Computed values

At the r²SCAN+rVV10 level, N₂NiSe₂ in No. 12 (remark: without LO-TO splitting) shows a highest zone-center phonon frequency of 2395 cm⁻¹. At the GGA-PBEsol level, AsIn₃P₂ in No. 21 (remark: without LO-TO splitting) shows a highest zone-center phonon frequency of 320 cm⁻¹. According to r²SCAN+U, CaInMoF6 in P-31c (remark: without LO-TO splitting) has a highest zone-center phonon frequency of 493 cm⁻¹. According to MACE-MPA-0 (machine-learned potential), BaFeSi₃ (barium iron silicide) in No. 107 (remark: without LO-TO splitting) has a highest zone-center phonon frequency of 317 cm⁻¹. According to r²SCAN, MgHg₆Te₇ (magnesium mercury telluride) in No. 160 (-0.8% uniaxial strain along [0001]) (remark: without LO-TO splitting) has a highest zone-center phonon frequency of 257 cm⁻¹. According to r²SCAN+rVV10, Rb₂AgI₃ (rubidium silver iodide) in No. 62 (remark: without LO-TO splitting) has a highest zone-center phonon frequency of 121 cm⁻¹. At the SevenNet-l3i5 (machine-learned potential) level, CaMn₂P₂ (calcium manganese phosphide) in No. 164 (-0.75% uniaxial strain along [0001]) (remark: without LO-TO splitting) shows a highest zone-center phonon frequency of 355 cm⁻¹. According to HSE, K2CdBr2Cl2 in C2/m (-0.75% biaxial strain in the (001) plane) (remark: without LO-TO splitting) has a highest zone-center phonon frequency of 230 cm⁻¹. At the GGA-PBEsol level, WPtCu in P-6m2 (remark: without LO-TO splitting) shows a highest zone-center phonon frequency of 268 cm⁻¹. At the PET-OMat-S (machine-learned potential) level, BaSrAlGe (barium strontium aluminum germanide) in No. 38 (remark: without LO-TO splitting) shows a highest zone-center phonon frequency of 247 cm⁻¹. According to r²SCAN, OTe₃Zn₄ in No. 215 (+3% biaxial strain in the (001) plane) (remark: without LO-TO splitting) has a highest zone-center phonon frequency of 321 cm⁻¹. At the DFT-LDA level, CdAlSbS in R3m (remark: without LO-TO splitting) shows a highest zone-center phonon frequency of 410 cm⁻¹. According to GGA-PBEsol, intermetallic WPd₂Ag in No. 123 (+1.5% biaxial strain in the (001) plane) (remark: without LO-TO splitting) has a highest zone-center phonon frequency of 211 cm⁻¹. At the GGA-PBEsol level, RuTaO₄ (ruthenium tantalum oxide) in No. 13 (remark: without LO-TO splitting) shows a highest zone-center phonon frequency of 758 cm⁻¹. According to r²SCAN, rhombohedral Sb2Te3 in R-3m (remark: without LO-TO splitting) has a highest zone-center phonon frequency of 171 cm⁻¹. When it is measured, the highest zone-centre phonon is 165 cm⁻¹ (rhombohedral, Raman spectroscopy). At the SevenNet-l3i5+D3(BJ) (machine-learned potential) level, Y2ZnHfO6 in C2/m (remark: without LO-TO splitting) shows a highest zone-center phonon frequency of 701 cm⁻¹.